Computed values

CB4Cl6O (R3m), under 4.5 GPa pressure by r²SCAN+D3(BJ) => volume 17.3 Å³ per atom; vs expt.: CB4Cl6O (R3m) at ambient pressure: volume = 22.69 Å³/atom (292 K, diffraction)
Cs3NaZn2H8 (P-3m1) by r²SCAN => volume 19.1 Å³ per atom
Sc3Hf3NbN8 (R-3m) by r²SCAN => volume 12.0 Å³ per atom
Sr2YCu3O6 (P4/mmm) by r²SCAN => volume 13.7 Å³ per atom